DFT results

| formula | symmetry | method | remark | top zone-centre optical mode [1/cm] | experiment |
|---|---|---|---|---|---|
| SrAc2O4 | I-42d | r2SCAN meta-GGA | without LO-TO splitting | 461 | - |
| GeCoSi | F-43m, no. 216 | DFT (PBEsol) | without LO-TO splitting | 298 | - |
| Li2GeN2 | I4/mmm, no. 139 | PET-MAD-S 1.6 (machine-learned potential) | without LO-TO splitting | 967 | - |
| scandium oxide Sc2O3 | R-3c, no. 167 | r2SCAN meta-GGA | without LO-TO splitting | 649 | Sc2O3 (Ia-3): highest zone-centre phonon 669 cm⁻¹ (powder, Raman) |
| D022 TaAl3 | I4/mmm | PET-OMAD-S (machine-learned potential) | without LO-TO splitting | 339 | - |
| ordered GaP0.25As0.75 | P-43m, no. 215 | DFT (PBEsol) | without LO-TO splitting | 336 | - |
| antifluorite Mg2Sn | Fm-3m, no. 225 | DFT-LDA | without LO-TO splitting | 221 | highest zone-centre phonon 221 cm⁻¹ (antifluorite, ceramic, 300 K, Raman spectroscopy) |
| strontium lutetium beryllium oxide SrLu2BeO5 | I4/mcm, no. 140 | r2SCAN meta-GGA | without LO-TO splitting | 714 | - |